compound	symmetry	functional	remark	result	experimental value
Mn(C₃H₆O)₂(SCN)₂	P1̄, No. 2	r2SCAN+rVV10	-	band-gap shift per unit pressure -23.4 meV/GPa; computed band gap volume deformation potential 0.30 eV; computed hydrostatic deformation potential of the lowest direct gap (dE/d ln V) 0.41 eV; logarithmic derivative of the magnetic moment with respect to volume 0.01; inverse volume compressibility 12.7 GPa	-
C₂₆H₄₂N₄	P1̄, No. 2	r2SCAN+rVV10	-	band-gap shift per unit pressure -46.8 meV/GPa; computed band gap volume deformation potential 0.54 eV; computed hydrostatic deformation potential of the lowest direct gap (dE/d ln V) 0.22 eV; inverse volume compressibility 11.6 GPa	-
Na2MgSi	P63/mmc	r²SCAN	-	band-gap shift per unit pressure -25.6 meV/GPa; computed band gap volume deformation potential 0.75 eV; computed hydrostatic deformation potential of the lowest direct gap (dE/d ln V) -3.27 eV; inverse volume compressibility 29.4 GPa	-
Nd4Cu2O7	C2/m	r²SCAN	4f levels left out	band-gap shift per unit pressure 15.9 meV/GPa; computed band gap volume deformation potential -1.96 eV; computed hydrostatic deformation potential of the lowest direct gap (dE/d ln V) 0.07 eV; inverse volume compressibility 124 GPa	-
Ba₂Mg₂Bi₃	C2/m, No. 12	r2SCAN+rVV10	-	band-gap shift per unit pressure 17.7 meV/GPa; computed band gap volume deformation potential -0.60 eV; computed hydrostatic deformation potential of the lowest direct gap (dE/d ln V) -0.59 eV; inverse volume compressibility 33.9 GPa	-
C₈H₁₆CuIN₂	C222₁, No. 20	r2SCAN+rVV10	-	band-gap shift per unit pressure 264 meV/GPa; computed band gap volume deformation potential -2.49 eV; computed hydrostatic deformation potential of the lowest direct gap (dE/d ln V) -2.55 eV; inverse volume compressibility 9.4 GPa	-
PbS2O3	Pbca	r2SCAN+rVV10	-	band-gap shift per unit pressure 16.7 meV/GPa; computed band gap volume deformation potential -0.71 eV; computed hydrostatic deformation potential of the lowest direct gap (dE/d ln V) -0.39 eV; inverse volume compressibility 42.6 GPa	-
MnSn₂F₁₁	C2, No. 5	r2SCAN+U	-	band-gap shift per unit pressure 5.2 meV/GPa; computed band gap volume deformation potential -0.22 eV; computed hydrostatic deformation potential of the lowest direct gap (dE/d ln V) -0.22 eV; logarithmic derivative of the magnetic moment with respect to volume 0.00; inverse volume compressibility 43.3 GPa	-
C₉H₁₃CuIN₉S₃	P1̄, No. 2	r2SCAN+rVV10	-	band-gap shift per unit pressure 42.4 meV/GPa; computed band gap volume deformation potential -0.51 eV; computed hydrostatic deformation potential of the lowest direct gap (dE/d ln V) -0.54 eV; inverse volume compressibility 12.1 GPa	-
A-type Eu₂O₃	-	r²SCAN	-	band-gap shift per unit pressure 5.2 meV/GPa; computed band gap volume deformation potential -0.65 eV; computed hydrostatic deformation potential of the lowest direct gap (dE/d ln V) -0.75 eV; logarithmic derivative of the magnetic moment with respect to volume 0.10; inverse volume compressibility 125 GPa	Eu2O3 (Ia-3): bulk modulus = 115 GPa (powder, equation of state)
KLiRuF6	P312	r²SCAN	-	band-gap shift per unit pressure -8.4 meV/GPa; computed band gap volume deformation potential 0.25 eV; computed hydrostatic deformation potential of the lowest direct gap (dE/d ln V) 0.25 eV; logarithmic derivative of the magnetic moment with respect to volume 0.01; inverse volume compressibility 30.0 GPa	-
Zn₂GaCr₃Se₈	R3̄m, No. 166	r²SCAN	-	band-gap shift per unit pressure 10.1 meV/GPa; computed band gap volume deformation potential -0.77 eV; computed hydrostatic deformation potential of the lowest direct gap (dE/d ln V) -0.77 eV; logarithmic derivative of the magnetic moment with respect to volume 0.47; inverse volume compressibility 76.3 GPa	-
CdMoO2(PO4)	P21/c	r2SCAN+U	-	band-gap shift per unit pressure 6.3 meV/GPa; computed band gap volume deformation potential -0.72 eV; computed hydrostatic deformation potential of the lowest direct gap (dE/d ln V) -0.99 eV; logarithmic derivative of the magnetic moment with respect to volume 0.29; inverse volume compressibility 114 GPa	-
pyrochlore Tm₂V₂O₇	-	r2SCAN+U	4f levels left out; 4f moments left out	band-gap shift per unit pressure -1.5 meV/GPa; computed band gap volume deformation potential 0.34 eV; computed hydrostatic deformation potential of the lowest direct gap (dE/d ln V) -0.49 eV; logarithmic derivative of the magnetic moment with respect to volume 0.47; inverse volume compressibility 221 GPa	-
C₁₆H₄F₁₀N₄	P1̄, No. 2	r2SCAN+rVV10	-	band-gap shift per unit pressure -78.5 meV/GPa; computed band gap volume deformation potential 1.22 eV; computed hydrostatic deformation potential of the lowest direct gap (dE/d ln V) 1.07 eV; inverse volume compressibility 15.6 GPa	-
Ba₃Te₂S	P3̄m1, No. 164	r2SCAN+rVV10	-	band-gap shift per unit pressure -56.7 meV/GPa; computed band gap volume deformation potential 2.05 eV; computed hydrostatic deformation potential of the lowest direct gap (dE/d ln V) 2.09 eV; inverse volume compressibility 36.2 GPa	-
TiOF	P2/m, No. 10	r2SCAN+U	-	band-gap shift per unit pressure -21.0 meV/GPa; computed band gap volume deformation potential 3.67 eV; computed hydrostatic deformation potential of the lowest direct gap (dE/d ln V) 1.16 eV; logarithmic derivative of the magnetic moment with respect to volume 1.02; inverse volume compressibility 175 GPa	-
jokokuite (MnSO₄·5H₂O)	-	r2SCAN+U+rVV10	-	band-gap shift per unit pressure -11.1 meV/GPa; computed band gap volume deformation potential 0.40 eV; computed hydrostatic deformation potential of the lowest direct gap (dE/d ln V) 0.41 eV; logarithmic derivative of the magnetic moment with respect to volume 0.00; inverse volume compressibility 36.6 GPa	-
C10H30N4NiO6	P-1	r2SCAN+rVV10	-	band-gap shift per unit pressure -65.8 meV/GPa; computed band gap volume deformation potential 0.98 eV; computed hydrostatic deformation potential of the lowest direct gap (dE/d ln V) 0.39 eV; inverse volume compressibility 14.9 GPa	-
Mg₂Cd₃Se₅	I4̄m2, No. 119	r2SCAN+rVV10	-	band-gap shift per unit pressure 55.4 meV/GPa; computed band gap volume deformation potential -2.91 eV; computed hydrostatic deformation potential of the lowest direct gap (dE/d ln V) -2.91 eV; inverse volume compressibility 52.6 GPa	-
SrLaSe2F	P4/nmm	r2SCAN+rVV10	-	band-gap shift per unit pressure -49.4 meV/GPa; computed band gap volume deformation potential 2.69 eV; computed hydrostatic deformation potential of the lowest direct gap (dE/d ln V) 2.68 eV; inverse volume compressibility 54.3 GPa	-
GaTaO4	C2/m	r²SCAN	-	band-gap shift per unit pressure 11.2 meV/GPa; computed band gap volume deformation potential -2.10 eV; computed hydrostatic deformation potential of the lowest direct gap (dE/d ln V) -2.60 eV; inverse volume compressibility 188 GPa	-
SnIrTe	P2₁, No. 4	r²SCAN	-	band-gap shift per unit pressure 17.4 meV/GPa; computed band gap volume deformation potential -2.00 eV; computed hydrostatic deformation potential of the lowest direct gap (dE/d ln V) -1.65 eV; inverse volume compressibility 115 GPa	-
C18H14MnN8O4	P-1	r2SCAN+rVV10	-	band-gap shift per unit pressure -222 meV/GPa; computed band gap volume deformation potential 2.36 eV; computed hydrostatic deformation potential of the lowest direct gap (dE/d ln V) 2.44 eV; logarithmic derivative of the magnetic moment with respect to volume -0.05; inverse volume compressibility 10.6 GPa	-